monoclinic AsP₃ (Pm), at a temperature of 300 K by r2SCAN+rVV10 -> phonon thermal conductivity along the a axis 7.3 W/m·K, lattice thermal conductivity along [010] 18 W/m·K, lattice thermal conductivity along the c axis 4.8 W/m·K
monoclinic AlNbO₄ (aluminum orthoniobate) (P2/c), at a temperature of 300 K by r²SCAN -> phonon thermal conductivity along the a axis 11 W/m·K, lattice thermal conductivity along [010] 6.8 W/m·K, lattice thermal conductivity along the c axis 12 W/m·K; vs experimental value: AlNbO4 (C2/m): thermal conductivity 2 W/(m K) (polycrystal, 90.6% dense, 298 K, laser flash with DSC heat capacity)
tetragonal Tl₂PdCl₄ (P4/mmm), at a temperature of 300 K by r2SCAN+rVV10 -> phonon thermal conductivity along the a axis 0.55 W/m·K, lattice thermal conductivity along [010] 0.55 W/m·K, lattice thermal conductivity along the c axis 0.59 W/m·K
tetragonal AgCuHgSnTe₄ (I-4), at a temperature of 300 K by r2SCAN+rVV10 -> phonon thermal conductivity along the a axis 1.4 W/m·K, lattice thermal conductivity along [010] 1.4 W/m·K, lattice thermal conductivity along the c axis 1.3 W/m·K
triclinic NiGa(BO₃)₂ (P-1), at a temperature of 300 K by r2SCAN+U -> lattice contribution to the thermal conductivity 14 W/m·K, phonon thermal conductivity of the isotopically pure crystal 14 W/m·K, lattice thermal conductivity at a grain size of 100 nm 9.2 W/m·K, phonon thermal diffusivity D_ph 4.5 mm²/s, heat capacity at constant volume (C_v) 2.98 MJ/(m³ K), anharmonic phonon line width in % of frequency (heat-capacity-weighted average) 1.2
orthorhombic Sm₂ZrS₅ (Pnma), at a temperature of 600 K by r²SCAN -> phonon thermal conductivity along the a axis 1.2 W/m·K, lattice thermal conductivity along [010] 1.9 W/m·K, lattice thermal conductivity along the c axis 1.6 W/m·K
tetragonal ZnGa₂SiAs₄ (I-42m), at a temperature of 300 K by r²SCAN -> lattice contribution to the thermal conductivity 25 W/m·K, phonon thermal conductivity of the isotopically pure crystal 26 W/m·K, lattice thermal conductivity at a grain size of 100 nm 9.1 W/m·K, phonon thermal diffusivity D_ph 15 mm²/s, heat capacity at constant volume (C_v) 1.71 MJ/(m³ K), anharmonic phonon line width in % of frequency (heat-capacity-weighted average) 0.45
InAs (indium monoarsenide), at a temperature of 600 K by r2SCAN+rVV10 -> lattice contribution to the thermal conductivity 11 W/m·K, phonon thermal conductivity of the isotopically pure crystal 11 W/m·K, lattice thermal conductivity at a grain size of 100 nm 4.7 W/m·K, phonon thermal diffusivity D_ph 7.3 mm²/s, heat capacity at constant volume (C_v) 1.45 MJ/(m³ K), anharmonic phonon line width in % of frequency (heat-capacity-weighted average) 2.3
LiRhS4 (P21/c), at 300 K by r²SCAN -> phonon thermal conductivity along the a axis 14 W/m·K, lattice thermal conductivity along [010] 15 W/m·K, lattice thermal conductivity along the c axis 16 W/m·K
trigonal CaMg₂N₂ (calcium magnesium nitride) (P-3m1), at a temperature of 600 K by r²SCAN -> lattice contribution to the thermal conductivity 7.3 W/m·K, phonon thermal conductivity of the isotopically pure crystal 7.4 W/m·K, lattice thermal conductivity at a grain size of 100 nm 5.9 W/m·K, phonon thermal diffusivity D_ph 2.5 mm²/s, heat capacity at constant volume (C_v) 2.97 MJ/(m³ K), anharmonic phonon line width in % of frequency (heat-capacity-weighted average) 3.6
monoclinic Zn₂Ni₃O₈ (C2/m), at a temperature of 600 K by r2SCAN+U -> lattice contribution to the thermal conductivity 7.8 W/m·K, phonon thermal conductivity of the isotopically pure crystal 7.9 W/m·K, lattice thermal conductivity at a grain size of 100 nm 5.3 W/m·K, phonon thermal diffusivity D_ph 2.0 mm²/s, heat capacity at constant volume (C_v) 3.88 MJ/(m³ K), anharmonic phonon line width in % of frequency (heat-capacity-weighted average) 2.3
stibivanite (VSb₂O₅) (C2/c), at a temperature of 300 K by r2SCAN+U -> lattice contribution to the thermal conductivity 2.9 W/m·K, phonon thermal conductivity of the isotopically pure crystal 2.9 W/m·K, lattice thermal conductivity at a grain size of 100 nm 2.2 W/m·K, phonon thermal diffusivity D_ph 1.4 mm²/s, heat capacity at constant volume (C_v) 2.10 MJ/(m³ K), anharmonic phonon line width in % of frequency (heat-capacity-weighted average) 2.3
CaMg2CrN4 (Pmn21), at 300 K by r²SCAN -> lattice contribution to the thermal conductivity 11 W/m·K, phonon thermal conductivity of the isotopically pure crystal 11 W/m·K, lattice thermal conductivity at a grain size of 100 nm 6.0 W/m·K, phonon thermal diffusivity D_ph 4.6 mm²/s, heat capacity at constant volume (C_v) 2.27 MJ/(m³ K), anharmonic phonon line width in % of frequency (heat-capacity-weighted average) 1.3
SiH (P-3m1), at 300 K by r2SCAN+rVV10 -> phonon thermal conductivity along the a axis 18 W/m·K, lattice thermal conductivity along [010] 18 W/m·K
tetragonal BaLa₂Cr₂O₇ (I4/mmm), at a temperature of 300 K by r2SCAN+U -> lattice contribution to the thermal conductivity 7.2 W/m·K, phonon thermal conductivity of the isotopically pure crystal 7.2 W/m·K, lattice thermal conductivity at a grain size of 100 nm 4.2 W/m·K, phonon thermal diffusivity D_ph 2.8 mm²/s, heat capacity at constant volume (C_v) 2.56 MJ/(m³ K), anharmonic phonon line width in % of frequency (heat-capacity-weighted average) 2.0
NaHoSe2 (R-3m), at 300 K by r2SCAN+rVV10 -> lattice contribution to the thermal conductivity 3.8 W/m·K, phonon thermal conductivity of the isotopically pure crystal 3.9 W/m·K, lattice thermal conductivity at a grain size of 100 nm 3.0 W/m·K, phonon thermal diffusivity D_ph 2.4 mm²/s, heat capacity at constant volume (C_v) 1.61 MJ/(m³ K), anharmonic phonon line width in % of frequency (heat-capacity-weighted average) 1.6
monoclinic Sr₄Te₃Se (P2/c), at a temperature of 600 K by r2SCAN+rVV10 -> phonon thermal conductivity along the a axis 2.8 W/m·K, lattice thermal conductivity along [010] 2.6 W/m·K, lattice thermal conductivity along the c axis 2.7 W/m·K
Ho2O3 (Ia-3), at 300 K by r²SCAN -> lattice contribution to the thermal conductivity 13 W/m·K, phonon thermal conductivity of the isotopically pure crystal 14 W/m·K, lattice thermal conductivity at a grain size of 100 nm 6.2 W/m·K, phonon thermal diffusivity D_ph 5.8 mm²/s, heat capacity at constant volume (C_v) 2.31 MJ/(m³ K), anharmonic phonon line width in % of frequency (heat-capacity-weighted average) 1.3
cristobalite-type phosphoryl nitride (I2₁2₁2₁), at a temperature of 600 K by r²SCAN -> lattice contribution to the thermal conductivity 24 W/m·K, phonon thermal conductivity of the isotopically pure crystal 24 W/m·K, lattice thermal conductivity at a grain size of 100 nm 18 W/m·K, phonon thermal diffusivity D_ph 9.1 mm²/s, heat capacity at constant volume (C_v) 2.70 MJ/(m³ K), anharmonic phonon line width in % of frequency (heat-capacity-weighted average) 1.5
monoclinic Cu₂NiO₄ (C2/c), at a temperature of 600 K by r2SCAN+U -> lattice contribution to the thermal conductivity 4.0 W/m·K, phonon thermal conductivity of the isotopically pure crystal 4.0 W/m·K, lattice thermal conductivity at a grain size of 100 nm 3.3 W/m·K, phonon thermal diffusivity D_ph 1.0 mm²/s, heat capacity at constant volume (C_v) 3.94 MJ/(m³ K), anharmonic phonon line width in % of frequency (heat-capacity-weighted average) 4.7
Sr2SnO2Se2 (C2/m), at 300 K by r²SCAN -> lattice contribution to the thermal conductivity 3.5 W/m·K, phonon thermal conductivity of the isotopically pure crystal 3.5 W/m·K, lattice thermal conductivity at a grain size of 100 nm 2.6 W/m·K, phonon thermal diffusivity D_ph 2.0 mm²/s, heat capacity at constant volume (C_v) 1.73 MJ/(m³ K), anharmonic phonon line width in % of frequency (heat-capacity-weighted average) 2.1
tetragonal FeVAsO₆ (P4₂nm), at a temperature of 300 K by r2SCAN+U -> lattice contribution to the thermal conductivity 13 W/m·K, phonon thermal conductivity of the isotopically pure crystal 13 W/m·K, lattice thermal conductivity at a grain size of 100 nm 8.4 W/m·K, phonon thermal diffusivity D_ph 4.4 mm²/s, heat capacity at constant volume (C_v) 3.03 MJ/(m³ K), anharmonic phonon line width in % of frequency (heat-capacity-weighted average) 1.6
triclinic HfZr₃O₈ (P1), at a temperature of 600 K by r²SCAN -> lattice contribution to the thermal conductivity 4.3 W/m·K, phonon thermal conductivity of the isotopically pure crystal 4.3 W/m·K, lattice thermal conductivity at a grain size of 100 nm 3.5 W/m·K, phonon thermal diffusivity D_ph 1.3 mm²/s, heat capacity at constant volume (C_v) 3.38 MJ/(m³ K), anharmonic phonon line width in % of frequency (heat-capacity-weighted average) 4.1
FeB2O4 (P-1), at 600 K by r2SCAN+U -> phonon thermal conductivity along the a axis 10 W/m·K, lattice thermal conductivity along [010] 5.5 W/m·K, lattice thermal conductivity along the c axis 5.4 W/m·K
CaNbSbO6 (P-31c), at 600 K by r²SCAN -> phonon thermal conductivity along the a axis 3.8 W/m·K, lattice thermal conductivity along [010] 3.8 W/m·K, lattice thermal conductivity along the c axis 1.9 W/m·K
MgZnSeS (P3m1), at 300 K by r²SCAN -> phonon thermal conductivity along the a axis 13 W/m·K, lattice thermal conductivity along [010] 13 W/m·K, lattice thermal conductivity along the c axis 13 W/m·K
Ca6MnN5 (P63/mcm), at 600 K by r²SCAN -> phonon thermal conductivity along the a axis 2.5 W/m·K, lattice thermal conductivity along [010] 2.5 W/m·K, lattice thermal conductivity along the c axis 2.8 W/m·K
hexagonal Cs₂Mo₃O₉(SeO₃) (P6₃), at a temperature of 600 K by r²SCAN -> lattice contribution to the thermal conductivity 0.83 W/m·K, phonon thermal conductivity of the isotopically pure crystal 0.84 W/m·K, lattice thermal conductivity at a grain size of 100 nm 0.81 W/m·K, phonon thermal diffusivity D_ph 0.35 mm²/s, heat capacity at constant volume (C_v) 2.34 MJ/(m³ K), anharmonic phonon line width in % of frequency (heat-capacity-weighted average) 5.8
orthorhombic Ba₆TeS₄ (Cmcm), at a temperature of 300 K by r2SCAN+rVV10 (remark: metallic, and in good metals electrons carry most of the heat; the lattice part leaves out scattering by electrons, so may be too high) -> phonon thermal conductivity along the a axis 3.3 W/m·K, lattice thermal conductivity along [010] 1.5 W/m·K, lattice thermal conductivity along the c axis 1.2 W/m·K
TlCuHfSe3 (Cmcm), at 300 K by r²SCAN -> lattice contribution to the thermal conductivity 0.91 W/m·K, phonon thermal conductivity of the isotopically pure crystal 0.91 W/m·K, lattice thermal conductivity at a grain size of 100 nm 0.82 W/m·K, phonon thermal diffusivity D_ph 0.54 mm²/s, heat capacity at constant volume (C_v) 1.68 MJ/(m³ K), anharmonic phonon line width in % of frequency (heat-capacity-weighted average) 4.9
monoclinic Li₃TaO₄ (trilithium tantalate) (C2/m), at a temperature of 300 K by r²SCAN -> lattice contribution to the thermal conductivity 6.1 W/m·K, phonon thermal conductivity of the isotopically pure crystal 6.2 W/m·K, lattice thermal conductivity at a grain size of 100 nm 5.1 W/m·K, phonon thermal diffusivity D_ph 1.8 mm²/s, heat capacity at constant volume (C_v) 3.34 MJ/(m³ K), anharmonic phonon line width in % of frequency (heat-capacity-weighted average) 7.2
triclinic MgNiP₂O₇ (P-1), at a temperature of 300 K by r2SCAN+U -> phonon thermal conductivity along the a axis 5.1 W/m·K, lattice thermal conductivity along [010] 6.0 W/m·K, lattice thermal conductivity along the c axis 6.1 W/m·K